Simulation summary

| crystal | symmetry | system | expt. | theory | remark | result |
|---|---|---|---|---|---|---|
| Ag2HgSnSe3S | Cm, #8 | vacant sulfur site | - | r²SCAN+rVV10 with HSE06 band edges | further charges may be stable | (2+/0) charge transition level above the VBM 0.15 eV; (2+/0) charge transition level below the CBM 0.45 eV |
| Sr3Pd2O6 | C2/c, #15 | - | - | r2SCAN | - | calculated VBM–CBM gap 1.8 eV |
| VMnCoSi | F-43m, #216 | - | - | r2SCAN | - | formation energy from the elements -0.4 eV atom⁻¹ |
| CoV2O6 | Pbcn, #60 | - | CoV2O6 (C2/m): ordered moment 4.77 μB (for Co, 4 K, neutron powder diffraction); CoV2O6 (P-1): saturation moment per atom 0.3222 μB (powder, in a saturating field, 2 K, magnetisation isotherm) | r²SCAN+U | the magnetic order is undecided | largest local moment 2.57 μB; spontaneous magnetization 0.39 T; FM stabilisation energy against the most favourable competing order 0.0 meV per magnetic atom |